Simulation summary

## alpha-N (Pa-3), at 3 GPa
HSE06+BSE results
binding energy of the first direct exciton: 5.262 eV
BSE refractive index at 589 nm: 1.488
experimental value: N2 (Pa-3): refractive index = 1.22 (film, at 632.8 nm, 20 K)

## Ti5NbCo6 (Immm)
rVV10 results
density of electronic states g(E) within roughly 0.4 eV on either side of the Fermi level: 0.929 states/eV per atom

## Ti5Ru6Al (Immm, #71)
r2SCAN meta-GGA results
mean imaginary dielectric constant ε₂ due to interband transitions at wavelengths of 800 to 2500 nm: 15

## KTlO (C2/m), at 300 K
r²SCAN+rVV10 results
ω at 50% κph accumulation: 31 cm^-1
ω at 90% κph accumulation: 103 cm^-1